Computed values

With r²SCAN, we obtain for BiSnTe (P-3m1, #164) a computed bandgap of 0.00 eV.

With r2SCAN+U, we obtain for KPdCrF6 (P4/nmm) a computed bandgap of 1.68 eV.

With HSE, we obtain for Ag3SbSe4 (Pmn21, #31) a computed bandgap of 0.88 eV.

Calculations on Sc2AlN3 (P-3m1) with GGA-PBEsol yield a computed bandgap of 0.30 eV.

Calculations on wurtzite AlN (P63mc, #186) (at 2 GPa) with GW (G₀W₀@PBE) yield a computed bandgap of 5.89 eV. Experiment gives AlN (P63mc) at ambient pressure a band gap of 6.28 eV.

Calculations on SiSe2 (I-42d, #122) with mBJ yield a computed bandgap of 2.95 eV. Experimentally, SiSe2 (phase not stated) has a band gap of 2.4 eV.

With HSE, we obtain for Rb6O2Te (P-31m, #162) a computed bandgap of 1.93 eV.

With HSE, we obtain for Tl2C2O4 (P21/c) a computed bandgap of 3.84 eV.

Calculations on Sr3BiBO3 (P63/mmc, #194) with GGA-PBE yield a computed bandgap of 1.71 eV.

Calculations on ThMnSi (Pnma, #62) with r²SCAN yield a computed bandgap of 0.00 eV.

Calculations on In3AlF6 (Pnnm) with r²SCAN yield a computed bandgap of 1.49 eV.

With r²SCAN, we obtain for eta-Ta2N3 a computed bandgap of 0.00 eV.

Calculations on hcp Zn with r²SCAN yield a computed bandgap of 0.00 eV. Experimentally, it has a band gap of 0 eV (a metal, no gap).

With HSE, we obtain for HgBr2 (R-3m) a computed bandgap of 2.37 eV. In the lab, HgBr2 (Cmc21) shows a band gap of 3.3 eV.

Calculations on NbIr (P4/mmm, #123) with GGA-PBEsol yield a computed bandgap of 0.00 eV. In the lab, NbIr (phase not stated) shows a band gap of 0 eV (a metal, no gap).

Calculations on BaThBr6 (R-3, #148) with HSE yield a computed bandgap of 5.34 eV.

With HSE, we obtain for Y2SiO4Se (Pbcm, #57) a computed bandgap of 3.59 eV.

With GGA-PBE, we obtain for the (010) surface plane of In2AlAs2Sb (Imm2, #44) (8.7 Å film) a computed bandgap of 0.72 eV.

With GW (G₀W₀@LDA), we obtain for cubic perovskite CsCaF3 a computed bandgap of 10.55 eV.

Calculations on SbGaP2 (R3m, #160) with PW91 yield a computed bandgap of 0.00 eV.

Calculations on bastnäsite-type Y(CO3)F with G0W0 with spin-orbit coupling yield a computed bandgap of 8.11 eV.

Calculations on CdS2O7 (P21, #4) with r2SCANh yield a computed bandgap of 6.09 eV.

With GW (G₀W₀@PBE), we obtain for K2S (Fm-3m, #225) (at 6 GPa) a computed bandgap of 4.68 eV.

With r²SCAN, we obtain for ZrSb2 (Pnma) a computed bandgap of 0.00 eV.